crystal; theory; mean atomic volume [A^3/atom]; lab value
bcc Na; r²SCAN; 37.7; volume = 37.98 Å³/atom (78 K, diffraction)